DFT results

At the the learned potential PET-MAD, at its own relaxed structure and not DFT's level, Ti2MoTc (space group Fm-3m) shows a volume in a learned potential, at its own relaxed structure of 15.37 Å³ per atom, a formation energy in a learned potential, at its own relaxed structures of -0.278 eV per atom and an energy above rivals in a learned potential, at its own relaxed structures of 109 meV per atom.

At the the learned potential PET-OMATPES, at its own relaxed structure and not DFT's level, Ni2MnN (space group Pbcm, orthorhombic) shows a volume in a learned potential, at its own relaxed structure of 10.15 Å³ per atom, a formation energy in a learned potential, at its own relaxed structures of -0.231 eV per atom and an energy above rivals in a learned potential, at its own relaxed structures of 66 meV per atom.

According to the learned potential PET-MAD, at its own relaxed structure and not DFT's, AlGaCaC (space group Cmcm, orthorhombic) has a volume in a learned potential, at its own relaxed structure of 17.87 Å³ per atom, a formation energy in a learned potential, at its own relaxed structures of -0.248 eV per atom and an energy above rivals in a learned potential, at its own relaxed structures of 189 meV per atom.

According to the learned potential PET-MAD, at its own relaxed structure and not DFT's, Cs4SbBr (space group I41/amd, tetragonal) has a volume in a learned potential, at its own relaxed structure of 59.79 Å³ per atom, a formation energy in a learned potential, at its own relaxed structures of -1.011 eV per atom and an energy above rivals in a learned potential, at its own relaxed structures of 23 meV per atom.

According to the learned potential PET-OMATPES, at its own relaxed structure and not DFT's, Ti2Co3Si (space group P63/mmc) has a volume in a learned potential, at its own relaxed structure of 12.06 Å³ per atom, a formation energy in a learned potential, at its own relaxed structures of -0.510 eV per atom and an energy above rivals in a learned potential, at its own relaxed structures of 98 meV per atom.

According to the learned potential PET-MAD, at its own relaxed structure and not DFT's, Hf2BBi2 (space group P-3m1) has a volume in a learned potential, at its own relaxed structure of 24.05 Å³ per atom, a formation energy in a learned potential, at its own relaxed structures of -0.416 eV per atom and an energy above rivals in a learned potential, at its own relaxed structures of 67 meV per atom.

According to the learned potential PET-MAD, at its own relaxed structure and not DFT's, AuLu2AgTe4 (space group P21, monoclinic) has a volume in a learned potential, at its own relaxed structure of 29.58 Å³ per atom, a formation energy in a learned potential, at its own relaxed structures of -0.967 eV per atom and an energy above rivals in a learned potential, at its own relaxed structures of 47 meV per atom.

According to the learned potential PET-OMATPES, at its own relaxed structure and not DFT's, Ni2YLi4N3 (space group R-3m, rhombohedral) has a volume in a learned potential, at its own relaxed structure of 11.13 Å³ per atom, a formation energy in a learned potential, at its own relaxed structures of -0.652 eV per atom and an energy above rivals in a learned potential, at its own relaxed structures of 80 meV per atom.

According to the learned potential PET-OMat, at its own relaxed structure and not DFT's, In4SmLi3 (space group Im-3m, cubic) has a volume in a learned potential, at its own relaxed structure of 23.36 Å³ per atom, a formation energy in a learned potential, at its own relaxed structures of -0.318 eV per atom and an energy above rivals in a learned potential, at its own relaxed structures of 76 meV per atom.

According to the learned potential PET-OMATPES, at its own relaxed structure and not DFT's, Np2Se3S2 (space group P42/mcm, tetragonal) has a volume in a learned potential, at its own relaxed structure of 22.23 Å³ per atom, a formation energy in a learned potential, at its own relaxed structures of -1.486 eV per atom and an energy above rivals in a learned potential, at its own relaxed structures of 49 meV per atom.

According to the learned potential PET-OMATPES, at its own relaxed structure and not DFT's, CrBa3Te5 (space group P63/mcm, hexagonal) has a volume in a learned potential, at its own relaxed structure of 34.28 Å³ per atom, a formation energy in a learned potential, at its own relaxed structures of -1.576 eV per atom and an energy above rivals in a learned potential, at its own relaxed structures of 45 meV per atom.

At the the learned potential PET-MAD, at its own relaxed structure and not DFT's level, Al2GaRbTe5 (space group Cm, monoclinic) shows a volume in a learned potential, at its own relaxed structure of 34.98 Å³ per atom, a formation energy in a learned potential, at its own relaxed structures of -0.695 eV per atom and an energy above rivals in a learned potential, at its own relaxed structures of 29 meV per atom.

According to the learned potential PET-MAD, at its own relaxed structure and not DFT's, Nb2BP2 (space group P-3m1, trigonal) has a volume in a learned potential, at its own relaxed structure of 14.19 Å³ per atom, a formation energy in a learned potential, at its own relaxed structures of -0.362 eV per atom and an energy above rivals in a learned potential, at its own relaxed structures of 602 meV per atom.

According to the learned potential PET-MAD, at its own relaxed structure and not DFT's, LaIr2Be2 (space group Fddd) has a volume in a learned potential, at its own relaxed structure of 16.71 Å³ per atom, a formation energy in a learned potential, at its own relaxed structures of -0.653 eV per atom and an energy above rivals in a learned potential, at its own relaxed structures of 24 meV per atom.

At the the learned potential PET-MAD, at its own relaxed structure and not DFT's level, Hf2SI2 (space group P-3m1, trigonal) shows a volume in a learned potential, at its own relaxed structure of 25.88 Å³ per atom, a formation energy in a learned potential, at its own relaxed structures of -1.083 eV per atom and an energy above rivals in a learned potential, at its own relaxed structures of 139 meV per atom.

At the the learned potential PET-MAD, at its own relaxed structure and not DFT's level, Li2ScP2 (space group P-3m1) shows a volume in a learned potential, at its own relaxed structure of 17.19 Å³ per atom, a formation energy in a learned potential, at its own relaxed structures of -0.970 eV per atom and an energy above rivals in a learned potential, at its own relaxed structures of 157 meV per atom.

According to the learned potential PET-MAD, at its own relaxed structure and not DFT's, Zn4Rh2Na2P5 (space group I4/mmm, tetragonal) has a volume in a learned potential, at its own relaxed structure of 18.59 Å³ per atom, a formation energy in a learned potential, at its own relaxed structures of -0.487 eV per atom and an energy above rivals in a learned potential, at its own relaxed structures of 93 meV per atom.

At the the learned potential PET-MAD, at its own relaxed structure and not DFT's level, Pt3Cs2Ge3 (space group P-6m2, hexagonal) shows a volume in a learned potential, at its own relaxed structure of 28.40 Å³ per atom, a formation energy in a learned potential, at its own relaxed structures of -0.421 eV per atom and an energy above rivals in a learned potential, at its own relaxed structures of 112 meV per atom.

According to the learned potential PET-OMATPES, at its own relaxed structure and not DFT's, Fe3TiP (space group P4/nmm, tetragonal) has a volume in a learned potential, at its own relaxed structure of 12.63 Å³ per atom, a formation energy in a learned potential, at its own relaxed structures of -0.527 eV per atom and an energy above rivals in a learned potential, at its own relaxed structures of 50 meV per atom.

At the the learned potential PET-MAD, at its own relaxed structure and not DFT's level, Bi2Hf4N3 (space group P63mc) shows a volume in a learned potential, at its own relaxed structure of 17.25 Å³ per atom, a formation energy in a learned potential, at its own relaxed structures of -1.291 eV per atom and an energy above rivals in a learned potential, at its own relaxed structures of 23 meV per atom.

At the the learned potential PET-OMat, at its own relaxed structure and not DFT's level, Li4SmHg3 (space group Ima2) shows a volume in a learned potential, at its own relaxed structure of 20.30 Å³ per atom, a formation energy in a learned potential, at its own relaxed structures of -0.303 eV per atom and an energy above rivals in a learned potential, at its own relaxed structures of 69 meV per atom.

At the the learned potential PET-MAD, at its own relaxed structure and not DFT's level, platinum monogermanide (space group P213, cubic) shows a volume in a learned potential, at its own relaxed structure of 18.94 Å³ per atom, a formation energy in a learned potential, at its own relaxed structures of -0.246 eV per atom and an energy above rivals in a learned potential, at its own relaxed structures of 216 meV per atom. Measurements on PtGe (Pnma) find a volume of 16.14 Å³/atom (diffraction). Measurements on PtGe (Pnma) find a formation enthalpy of -91 kJ/mol (by direct synthesis calorimetry).

According to the learned potential PET-OMATPES, at its own relaxed structure and not DFT's, Cr4Tl3O12 (space group R3, rhombohedral) has a volume in a learned potential, at its own relaxed structure of 16.35 Å³ per atom and an energy above rivals in a learned potential, at its own relaxed structures of 52 meV per atom.

At the the learned potential PET-OMATPES, at its own relaxed structure and not DFT's level, U2BN2 (space group I4/mmm, tetragonal) shows a volume in a learned potential, at its own relaxed structure of 12.43 Å³ per atom, a formation energy in a learned potential, at its own relaxed structures of -1.027 eV per atom and an energy above rivals in a learned potential, at its own relaxed structures of 335 meV per atom.